ordered Mg₀.₅Cd₀.₅S (Cm), (010) facet, film thickness 8.1 Å; DFT (PBEsol); computed minimum direct band gap: 2.432 eV
ordered Ga₀.₈Al₀.₂As₀.₂Sb₀.₈ (Cm), (010) facet, film thickness 4.3 Å; r2SCAN meta-GGA; computed minimum direct band gap: 1.676 eV
LuLaMgO₄ (Aem2); SCAN; computed minimum direct band gap: 4.478 eV
stannite SnHgCu₂Te₄; Hartree-Fock; computed minimum direct band gap: 5.897 eV
ZrZnO₃ (R3c); r2SCAN meta-GGA; computed minimum direct band gap: 4.382 eV
ordered AlP₀.₆As₀.₄ (C2); HSE06@PBE; computed minimum direct band gap: 2.590 eV
C₄H₈N₃O₄P (P1), under 3 GPa pressure; rVV10; computed minimum direct band gap: 3.176 eV
ordered In₀.₅Ga₀.₅SbO₄ (P1̄); SG4; computed minimum direct band gap: 0.903 eV
ordered Sn₀.₁₂₅Si₀.₈₇₅ (Amm2); HSE06 hybrid DFT; computed minimum direct band gap: 0.910 eV
CdLiRbO₂ (C2/m); HSE06 hybrid DFT; computed minimum direct band gap: 2.687 eV
wolframite-type MoMgO₄ (P2/c), under 6 GPa pressure; SCAN+rVV10; computed minimum direct band gap: 2.958 eV; vs measured: MoMgO4 (C2/m) at ambient pressure: band gap = 4.97 eV (single crystal, optical absorption edge)
K₂H₂Te (C2/c); SCAN+rVV10; computed minimum direct band gap: 3.805 eV
spinel Al₂CdO₄, under +1.5% shear between [110] and [001]; WC; computed minimum direct band gap: 2.687 eV
Bi₂Ba₃O₈ (R3̄m); HSE06 hybrid DFT; computed minimum direct band gap: 2.932 eV
wolframite-type WMgO₄, under uniaxial strain of -1.5% in the [010] direction, other dimensions fixed; HSE06 hybrid DFT; computed minimum direct band gap: 5.039 eV; energy relative to the unstrained structure: 2.108 meV per atom; uniaxial stress (tension positive): -3.688 GPa; vs measured: WMgO4 (P2/c): optical gap = 4.17 eV (at an unstated temperature, by ultraviolet–visible spectroscopy, on a sample made by solid-state reaction)
ordered ZnGa₁.₅In₀.₅O₄ (R3̄m); DFT (PBEsol); computed minimum direct band gap: 2.027 eV